* α-Ga2O3 (R-3c): GFN1-xTB (tight binding) atomic volume 10.4 Å^3/atom [lab value: Ga2O3 (C2/m): volume = 10.44 Å³/atom (273 K, diffraction)]
* monoclinic La₃PdSn₃ (C2/m): r²SCAN ρλ along the worst axis 72.2 ×10⁻¹⁶ Ω m², current spin polarisation P 9 %
* tetragonal Cu₂MgSnTe₄ (I-4), for T = 300 K: r2SCAN+rVV10 intragranular κ_lat along the a axis (grain size 100 nm) 3.0 W/m·K, single-grain lattice thermal conductivity κl (b axis, 100 nm grain) 3.0 W/m·K, lattice thermal conductivity κL of an individual 100 nm crystallite along the c axis 2.6 W/m·K
* orthorhombic Cr₃GeC (Cmcm): GGA-PBEsol calculated E_gap 0.00 eV
* orthorhombic SrCo₂Al₅ (Immm): r²SCAN (remark: metallic, and in good metals electrons carry most of the heat) B/G 1.25, longitudinal speed of sound 5.69 km/s, transverse elastic wave velocity vt 3.54 km/s, Debye-averaged speed of sound 3.90 km/s, Debye characteristic temperature 448 K, κph,min 1.1 W/m·K
* Sr3Ag2Mg2P4 (P-3m1): PET-OMAD-S (machine-learned potential) wavenumber of the lowest-lying optical phonon at the Brillouin zone centre (negative if imaginary) 56.35 1/cm
* triclinic C₁₃H₁₀CrO₅ (P-1): r2SCAN+rVV10 ΔE_hull 311 meV per atom, cohesive energy per atom 5.21 eV/atom, crystallographic density Dx 1.72 g/cm³
* monoclinic Ba₃Fe₂Ge₄O₁₄ (C2): r2SCAN+U and HSE06 elastic tensor component C46 -7.2 GPa
* tetragonal CsMg₄As₃ (P4/mmm): mBJ average electron effective mass 0.39 mₑ
* amorphous Sn43Ga37Al13Zn7 oxide: r2SCAN+rVV10 (remark: a learned potential made the glass) Cahill minimum lattice thermal conductivity at 300 K 1.0 W/m·K, κ_min (Cahill-Pohl, high-T limit) 1.2 W/m·K, longitudinal wave velocity 5.44 km/s, transverse speed of sound 2.90 km/s
* TiPd5Si (P4/mmm): HSE06 atomic volume 14.8 Å^3/atom
* tetragonal AlPSe₄ (I-4): GGA-PBEsol calculated direct band gap 1.514 eV
* monoclinic Sr₃(PO₄)₂ (P2₁/c): r²SCAN calculated direct band gap 5.00 eV
* tetragonal Na₂InH₅ (P4/mmm): GGA-PBEsol wavenumber of the lowest-lying optical phonon at the Brillouin zone centre (negative if imaginary) -450.1 1/cm
* orthorhombic La₅AgTe₄ (Immm): r2SCAN+rVV10 DOS at the Fermi level 0.64 per eV per atom
* monoclinic Fr₅Ce₂F₁₂ (C2/m): r2SCAN+U Ce-projected spin moment magnitude from a calculation with spin-orbit coupling 0.48 μ_B, total spin magnetic moment with spin-orbit coupling 0.97 μB per formula unit
* tetragonal CoPdSb (P4/nmm): r²SCAN electron occupation of the 3d subshell per cobalt atom 8.1, occupied Co 3d band centre relative to EF -1.47 eV, electron occupation of the 4d subshell per palladium atom 9.4, occupied Pd 4d band centre relative to EF -3.17 eV, electron occupation of the 5s subshell per antimony atom 1.6, occupied Sb 5s band centre relative to EF -10.40 eV
* Ag2CdSiTe2Se2 (Fmm2): HSE06 calculated E_gap 0.93 eV
* tetragonal Cu$_{2}$InAlTe$_{4}$ (No. 121), erbium-on-indium substitution, in the growth environment that most promotes this defect: r2SCAN+rVV10 with HSE06 band edges defect formation energy at the valence band maximum (q = 0) 1.14 eV
* monoclinic Zn₃Mo₂O₉ (P2₁/m): strained cells' stresses (r2SCAN+U) AMSET input longitudinal modulus 89 GPa
* monoclinic Pu₂Br₃F (C2/m): r2SCAN+U ΔE_hull 22 meV per atom, crystallographic density Dx 7.16 g/cm³
* monoclinic CoCr₂Se₄ (C2/m), for T = 300 K: r²SCAN wavenumber below which modes carry 50% of the heat in a polycrystal with 100 nm grains 70 1/cm, wavenumber below which modes carry 90% of the heat in a polycrystal with 100 nm grains 151 1/cm
* Cs2PaF7 (C2/c), neutral H interstitial, 40-atom cell: vdW-DF2 net spin magnetization integrated over the cell 1 μ_B
* monoclinic LuTiO₃I (C2/m): r2SCAN+rVV10 ΔE_hull 19 meV per atom, cohesive energy per atom 6.40 eV/atom, crystallographic density Dx 5.97 g/cm³, ΔEf with SOC -3.141 eV/atom